When hexagonal Hf₄Al₃ [P6/mmm] is calculated with DFT-r2SCAN, the TCR at room temperature is 0.36 % per K, the resistivity ρ at T = 77 K is 3.4 uOhm cm, the 300 K resistivity of a 8 nm line along the most conductive of the three axes is 19 uOhm cm, the electronic mean free path λ at room temperature weighted by contribution to the current is 12 nm, the Drude momentum relaxation time at room temperature is 19 fs and the electronic part of the thermal conductivity at room temperature derived from the electrical resistivity via the W–F law is 35 W/mK.
When C8H7BF3K [Pca21] is calculated with r2SCAN+rVV10, the ΔE_hull is 142 meV per atom, the E_coh per atom is 5.13 eV/atom and the ρ is 1.54 g/cm³.
When a hexagonal La₆AlSb₂(101̄0) slab [P6̄2m] (22.0 Å slab) is calculated with HSE12 (remark: doubtful: it includes the strain energy of another functional's geometry), the surface formation energy is 0.72 J/m².
When trigonal Cs₃NaMoWO₈ [P3m1] is calculated with PET-OMat-S (machine-learned potential), the softest optical mode frequency at q = 0 (negative if unstable) is 25.34 cm⁻¹.
We ran r2SCAN+U shifted to the HSE06 gap on AcUZrO6 [P-31c] and found that its refractive index n (λ → ∞) is 1.97, its high-frequency dielectric constant ε_∞ is 3.87, its refractive index n (λ = 589 nm) is 2.00, its long-wavelength Δn is 0.127, its birefringence (λ = 589 nm) is 0.139 and its constringence is 37.
We ran DFT-r2SCAN on MgIrIn [P42/mmc] and found that its shortest Ir–In distance is 2.71 angstrom and its shortest Mg–Ir distance is 2.71 angstrom.
When triclinic C₁₂H₁₀ClIN₂ [P1̄] is calculated with r2SCAN+rVV10, the B/G is 2.93, the speed of sound (longitudinal) is 3.08 km s⁻¹, the transverse speed of sound is 1.49 km s⁻¹, the average sound speed v_avg is 1.68 km s⁻¹, the θ_D is 222 K and the theoretical minimum κ_L is 0.67 W/mK.
We ran DFT-r2SCAN on trigonal Sr₃SSe₂ [P3̄m1] (+0.5% axial strain in the [11̄00] direction) and found that its volume per atom is 29.8 A^3/atom.
When monoclinic Cs(NH₃)₂Cl [C2/c] is calculated with DFT-HSE06, the theoretical band gap E_g is 5.91 eV.
We ran r2SCAN with HSE06 band edges on the Ba(Ag) defect in trigonal BaAg₂MgV₂O₈ [P3̄] (chemical potential limit: equilibrium with host decomposition phases) (remark: further charges may be stable) and found that its formation energy ΔE_f with the Fermi level at the center of the bandgap is 2.42 eV.
We ran DFT-r2SCAN on monoclinic CaLa₂TiO₆ [P2₁/c] (for T = 300 K) and found that its ω at 50% κ_ph accumulation (100 nm grains) is 62 cm⁻¹ and its ω at 90% κ_ph accumulation (100 nm grains) is 257 cm⁻¹.
When rhombohedral Ba₂FeOsO₆ [R3̄m] is calculated with r2SCAN+U, the fully spin-polarised energy range at the top of the valence band is 1.15 eV and the width of the fully spin-polarized energy window above the CBM is 0.43 eV.
In experiments on unstrained MoB (I41/amd), the volume is 10.23 Å³/atom (diffraction). When tetragonal MoB (+2% axial strain in the [001] direction) is calculated with vdW-DF2, the volume per atom is 11.0 A^3/atom.
We ran DFT-PBE on orthorhombic CaSiN₂ [Pbca] and found that its ΔH_f is -1.20 eV/atom.
When O vacancy in SbO2F [Cc] (site 4a at 0.07 0.08 0.75) is calculated with DD-RSH-CAM (remark: further charges may be stable), the trap level E_t − E_v (0/+2) is 3.26 eV, the trap depth E_c − E_t (0/+2) is 1.68 eV and the trap level E_t − E_v (-1/0) is 4.77 eV.
When cubic Pd₇Zn [Fm3̄m] is calculated with DFT-r2SCAN, the color coordinate L* is 85, the color coordinate a* is 2, the b* value is 5 and the chroma in the CIE L*a*b* colour space is 5.
When tetragonal CdBeS₂ [P4̄m2] is calculated with DFT-r2SCAN, the rms displacement of Cd along c at 298 K is 0.098 angstrom, the r.m.s. amplitude of thermal vibration of Cd transverse to the c-axis at T = 298 K is 0.113 angstrom, the rms displacement of Be along c at 298 K is 0.100 angstrom, the r.m.s. amplitude of thermal vibration of Be transverse to the c-axis at T = 298 K is 0.104 angstrom, the rms displacement of S along c at 298 K is 0.089 angstrom and the r.m.s. amplitude of thermal vibration of S transverse to the c-axis at T = 298 K is 0.092 angstrom.
When orthorhombic CuInNpSe₃ [Cmcm] is calculated with r2SCAN+rVV10, the ΔE_hull is 84 meV per atom, the E_coh per atom is 4.28 eV/atom, the ρ is 7.16 g/cm³ and the spin-orbit-corrected formation energy per atom is -0.969 eV/atom.
When a tetragonal Ca₅Ni₂Sb(112) slab [I4/mcm] (spin-unpolarized) is calculated with DFT-PBEsol, the surface formation energy is 0.68 J/m².
We ran DFT-r2SCAN on monoclinic IrRhP₂S₂ [P2₁] and found that its ΔH_f is -0.88 eV/atom.
We ran DFT-HSE06 on a tetragonal CoPtCuAl₅(110) slab [P4mm] (4.0 Å slab) and found that its electronic DOS in a window of about ±0.2 eV centered on the Fermi energy is 0.421 states/eV per atom, its spin polarisation near the Fermi level is -5.80 % and its maximum atom-resolved spin moment is 1.805 Bohr magnetons.
When trigonal TaW₂CN₂ [P3m1] is calculated with DFT-PBEsol, the volume per atom is 10.4 A^3/atom.
When triclinic Al₂Sn₂O₅ [P1̄] is calculated with r2SCAN+rVV10, the net magnetic moment μ is 0.00 μB/atom.
We ran r2SCAN+rVV10 on monoclinic Na₅NpSe₆ [C2/m] and found that its total DOS at the Fermi energy calculated with SOC is 0.64 per eV per atom.
We ran r2SCAN+SOC on Si substituting for Ge in La3In4Ge [I4/mcm] (1 in 4) and found that its electronic DOS in a window of about ±0.4 eV centered on the Fermi energy is 0.613 states/eV per atom.
When a rhombohedral PrAgGa₂(011̄2) slab [R3̄m] is calculated with RPBE, the adsorption energy of atomic carbon at the GGA-RPBE level is 2.49 eV.
When a tetragonal NaAlH₄(101) slab (terminated by Na over H, from the bulk band edges) is calculated with DFT-HSE06, the surface IP is 6.43 eV.
We ran r2SCAN + SOC on tetragonal TaNi₈ [I4/mmm] and found that its net spin magnetization is 0.30 T.
When GaSe(0001) [P6₃/mmc] covered by tetragonal Pt₂Si(100) is calculated with r2SCAN+rVV10 (remark: this method failed a lab check: work of separation), the ideal work of separation is 0.50 J/m².
When Zr3AgAu5Al3 [Imm2] is calculated with DFT-PBEsol (remark: without LO-TO splitting), the highest Γ-point phonon frequency is 255 cm⁻¹.
When CaNiRh2B [P4/mmm] is calculated with DFT-r2SCAN, the unscreened free-electron (Drude) plasma energy is 3.75 eV, the lowest of the three principal unscreened plasma energies is 3.35 eV, the lowest plasmon excitation energy is 14.07 eV, the α_s (opaque sample) is 43 %, the light transmittance τ_v of a 10 nm layer is 18 % and the energy width ΔE of the hyperbolic window is 0.00 eV.
We ran r2SCAN+rVV10 and r2SCAN on tetragonal Ga₂AlSb₃ [I4̄m2] and found that its maximum squared thickness-shear coupling factor is 0.5 %, its largest effective e_31 of a substrate-clamped film is 0.17 C m⁻² and its maximum thin-film energy harvesting figure of merit is 0.2 GPa.